Cu2GeO3 (No. 9) / r2SCAN / constant-volume specific heat capacity at 298 K: 0.480 J g⁻¹ K⁻¹
ZrCdAl2 (No. 123) / MACE-MPA-0 (machine-learned potential) / c44: 70.36 GPa / polycrystalline Poisson's ratio ν (Hill average): 0.242 / longitudinal sound speed in the polycrystalline material: 5.530 km s⁻¹ / transverse sound velocity v_t of the polycrystalline aggregate: 3.227 km s⁻¹ / Debye temperature from elastic wave velocities: 402.9 K
BaPdAg (P-6m2) / r2SCAN / calculated band gap E_g: 0.00 eV
Y2ZnS4 (Pnma), S on Zn's site, in the growth that favours it most / r²SCAN with HSE06 band edges / E_f(q = +4, E_F = E_VBM): 0.83 eV / E_f(q = +2, E_F = E_VBM): 0.04 eV / E_f(q = +1, E_F = E_VBM): 0.80 eV / E_f(q = 0, E_F = E_VBM): 1.77 eV / E_f(q = -1, E_F = E_VBM): 3.07 eV / E_f(q = -2, E_F = E_VBM): 4.50 eV
zinc-blende CdTe (F-43m), Ag on Cd's site next to a vacancy of Cd / r2SCAN (remark: Ag_Cd–v_Cd(-3) is lower with its parts further apart; Ag_Cd–v_Cd can rearrange into a lower defect) / binding energy (Ag_Cd[-1] + V_Cd[-2] ⇌ (Ag_Cd–V_Cd)[-3], positive = bound): -0.61 eV
Cs2LiAg3F12 (No. 148) / r²SCAN + SOC / spin splitting ΔE_VB: 0.00 meV / valence-band spin-splitting coefficient α: 0.00 eV Å / spin splitting Δ_CB: 0.00 meV / CB spin-splitting coefficient α: 0.00 eV Å
PbPrO2Cl (P21/m) / r2SCAN / average QTAIM atomic volume of Pb: 29.2 Å^3 / average QTAIM atomic volume of Pr: 18.7 Å^3 / average QTAIM atomic volume of O: 15.2 Å^3 / average QTAIM atomic volume of Cl: 33.0 Å^3
Sr2Mg4Ga3Al (No. 115) / r2SCAN / V_zz at the Sr nucleus: 2.17 ×10²¹ V/m² / (V_xx − V_yy)/V_zz at the Sr site: 0.22 / Sr quadrupolar coupling magnitude: 16.0 MHz / highest Sr NQR frequency: 2.66 MHz / V_zz at the Al nucleus: -2.37 ×10²¹ V/m² / (V_xx − V_yy)/V_zz at the Al site: 0.00
Al3S3I (No. 62) / r²SCAN+rVV10 / V_zz at the I nucleus: 52.4 ×10²¹ V/m² / (V_xx − V_yy)/V_zz at the I site: 0.30 / I quadrupolar coupling magnitude: 872 MHz / highest I NQR frequency: 257 MHz
CsYGeS3 (No. 11) / r²SCAN+rVV10 / calculated band gap E_g: 1.36 eV
MgZnSe2 (Pmc21), F on Se's site, site 2b at 0.5 0.34 0.87, in the growth that favours it most / r²SCAN+rVV10 with HSE06 band edges / E_f(q = +1, E_F = E_VBM): -0.30 eV / E_f(q = -1, E_F = E_VBM): 4.24 eV
Y2Se3 (No. 70), Se_i center, in the growth that favours it most / r²SCAN+rVV10 with HSE06 band edges (remark: further charges may be stable) / E_f(q = 0, E_F = E_VBM): 1.10 eV
EuMn2As2 (P-3m1) / r2SCAN / shear modulus of elasticity: 40.9 GPa / Young's modulus (Y): 98.8 GPa / Poisson's ratio (μ): 0.21 / ρ: 6.16 g/cc / bulk modulus: 56.5 GPa / universal anisotropy index A^U: 0.26
Mo3RuCo2Si3 (No. 156), (11-20) facet, 3.9 Å film / PBEsol / surface formation energy: 2.27 J m-2
SrPdInGa (No. 160) / r2SCAN / shortest Pd–Ga distance: 2.59 Å / shortest Pd–In distance: 2.80 Å / shortest Sr–Ga distance: 3.32 Å
Zr4CO (No. 10) / r2SCAN / per-atom electron population of the occupied Zr(4d) states: 2.8 / Zr 4d-band center vs. E_F (occupied states): -1.88 eV / per-atom electron population of the occupied C(2p) states: 3.3 / C 2p-band center vs. E_F (occupied states): -3.42 eV / per-atom electron population of the occupied O(2p) states: 4.9 / O 2p-band center vs. E_F (occupied states): -6.76 eV
Pd4Te (Fdd2) / optPBE-vdW / density of electronic states g(E) within roughly 0.4 eV on either side of the Fermi level: 0.680 states/eV per atom
KSbTe2S6 (No. 146), Mössbauer signal from 121Sb nuclei / r²SCAN+rVV10 / δ_IS (Sb, rel. to InSb): -7.24 mm/s / quadrupole coupling eQV_zz at the Sb site: 4.78 mm/s / V_zz at the Sb nucleus: -10.9 ×10²¹ V/m² / (V_xx − V_yy)/V_zz at the Sb site: 0.00
GaRuNbO6 (P-1) / r²SCAN+U / net magnetization: 0.00 Bohr magnetons per atom
hawleyite (CdS) / HSE06+D3 / net magnetization: 0.00 Bohr magnetons per atom
SrNiAl4 (No. 63), (010) facet, no spin / r2SCAN / vacuum work function: 3.95 eV
YMg11Cu (No. 12) / r2SCAN / elastic stiffness constant C46: 1.1 GPa
C10H10N4O2 (No. 2) / r²SCAN+rVV10 / per-atom electron population of the occupied C(2p) states: 2.6 / occupied C 2p band center relative to the valence band maximum: -4.96 eV / per-atom electron population of the occupied H(1s) states: 0.6 / occupied H 1s band center relative to the valence band maximum: -5.87 eV / per-atom electron population of the occupied O(2p) states: 4.7 / occupied O 2p band center relative to the valence band maximum: -4.49 eV
LaCrTeO6 (No. 163) / r2SCAN (remark: without scattering by spins) / r2SCAN phonon thermal conductivity in the a direction at 300 K from Boltzmann transport theory: 8.53 W/mK / component of the lattice thermal conductivity tensor along b at 300 K (DFT-r2SCAN, BTE): 8.53 W/mK / c-axis lattice thermal conductivity at 300 K from the Boltzmann transport equation with r2SCAN: 6.16 W/mK / Tr(κ_L)/3 of the isotopically pure material at 300 K (BTE, r2SCAN functional): 7.79 W/mK / lattice contribution to the thermal conductivity at 300 K, maximized over direction (Boltzmann equation, r2SCAN functional): 8.53 W/mK
C (Fd-3m), N on C's site next to interstitial H / HSE06 / binding energy (N_C[+1] + H_i[0] ⇌ (N_C–H_i)[+1], positive = bound): 1.32 eV / binding energy (N_C[0] + H_i[0] ⇌ (N_C–H_i)[0], positive = bound): 3.94 eV
SrO (No. 194) / PBEsol / cell volume per atom: 16.5 Å³ per atom [expt.: SrO (Fm-3m): volume = 17.18 Å³/atom (diffraction)]
Ba2HgO2I2 (No. 12) / HSEsol (remark: without LO-TO splitting) / highest Γ-point phonon frequency: 582 cm-1
CdCo2Se4 (No. 227) / r²SCAN shifted to the HSE06 gap / refractive index in the long-wavelength limit: 3.43 / ion-clamped dielectric constant: 11.8 / refractive index at 589 nm: 4.67 / direct absorption edge (α = 1 μm⁻¹): 1.76 eV / calculated absorption onset energy minus bandgap: 0.73 eV / direct absorption edge (α = 10 μm⁻¹): 2.02 eV
amorphous Si4O5N2, O on N's site / HSE06 (remark: this method failed its lab check in oxides; a learned potential made the glass; HSE06 spreads holes too much in silica) / CTL standard deviation across sites, (+1/0), relative to E_VBM: 0.42 eV / CTL standard deviation across sites, (0/-1), relative to E_VBM: 0.64 eV
La2NiO4 (P42/ncm) / HSE06 / highest Ni on-site moment magnitude within atom-centered spheres: 1.64 Bohr magnetons [expt.: ordered moment = 1.7 μB (for Ni, roughly)]
ZrS2I2 (C2/m), neutral Zr-on-S antisite (site 1 of 2), 30-atom cell / r²SCAN+D3(BJ) / total spin magnetic moment of the cell: 2 Bohr magnetons / highest spin moment of any atom: 0.904 Bohr magnetons
Mg2CdO3 (No. 9), at 600 K / r2SCAN / κ_L: 7.3 W/mK / k_L (no isotope scattering): 7.4 W/mK / κ_L at 100 nm grain size: 4.8 W/mK / lattice thermal diffusivity (D_lat): 2.5 mm²/s / heat capacity at constant volume (C_v): 2.93 MJ/(m³ K) / anharmonic linewidth/frequency (heat-capacity-weighted, %): 1.9